Simulation summary

With SOGGA, we obtain for Sr2Mg2BiSb (I4mm) (1 + 1 superlattice) a volume of 29.4 Å³/atom.
With r²SCAN, we obtain for monoclinic MnSiO<sub>3</sub> (C2/c, no. 15) a volume of 11.6 Å³/atom. Experiment gives MnSiO3 (P-1) a volume of 11.60 Å³/atom (diffraction).
Calculations on tetragonal Ta<sub>2</sub>Si (I4/mmm, no. 139) with HSE yield a volume of 16.4 Å³/atom.
With r²SCAN, we obtain for monoclinic ZrAu<sub>3</sub>Zn<sub>6</sub> (P2<sub>1</sub>/m, no. 11) a volume of 16.6 Å³/atom.
With r²SCAN, we obtain for rhombohedral LaPd<sub>2</sub>Au (R-3m, no. 166) a volume of 21.3 Å³/atom.
With r²SCAN, we obtain for rhombohedral Sr<sub>4</sub>Te<sub>3</sub> (R-3m, no. 166) (-0.8% strain applied along the [1-100] axis) a volume of 41.3 Å³/atom.
Calculations on Nb3Mo2Al (P4/mmm) with MACE-MPA-0 (machine-learned potential) yield a volume of 16.9 Å³/atom.
Calculations on A15 Cr<sub>3</sub>Ir with PET-OMat-S (machine-learned potential) yield a volume of 12.6 Å³/atom. When Cr3Ir (Pm-3n) is measured, the volume is 12.71 Å³/atom (diffraction).